Calculated properties

BiGaO4 in #65 | hybrid DFT (HSE06) | average volume per atom 11.6 Å3/atom
MnSc7Br12 in R-3 | r2SCAN+rVV10 | average volume per atom 26.2 Å3/atom
SrYGa in #139 | DFT-PBEsol | average volume per atom 30.7 Å3/atom
Al2SbAs in R-3m | PET-OMat-S (machine-learned potential) | average volume per atom 27.6 Å3/atom
La6ZnGa5 in #71 | DFT (r2SCAN) | average volume per atom 26.9 Å3/atom
Sc3Cu4Sn4 in #71 | DFT (r2SCAN) | average volume per atom 18.8 Å3/atom
tetragonal Mn2B in I4/mcm | RPBE | average volume per atom 9.1 Å3/atom; vs expt.: volume 9.29 Å³/atom (diffraction)
CrZn5 in #65 | DFT (r2SCAN) | average volume per atom 14.2 Å3/atom
Ca(NH3BH3)2(BH4)2 in #41 | r2SCAN+rVV10 | average volume per atom 7.8 Å3/atom
C10H10O4Se2 in P-1 | HSE06+D3 | average volume per atom 10.5 Å3/atom
Sr2Ta2O7 in #12 | SCAN+rVV10 | average volume per atom 17.7 Å3/atom; vs expt.: Sr2Ta2O7 (Cmc21): volume 13.84 Å³/atom (diffraction)
Sc10Ge4N3 in #139 | DFT (r2SCAN) | average volume per atom 17.2 Å3/atom
YAg3Zn2 in P63/mmc | DFT (r2SCAN) | average volume per atom 18.6 Å3/atom
W3BeB3 in Cmcm | DFT (r2SCAN) | average volume per atom 10.0 Å3/atom
Na3Ca2MoO6 in #12 | r2SCAN+U | average volume per atom 12.6 Å3/atom
V3Ru2 in #123, -2% biaxial strain in the (110) plane | SevenNet-0 (machine-learned potential) | average volume per atom 13.3 Å3/atom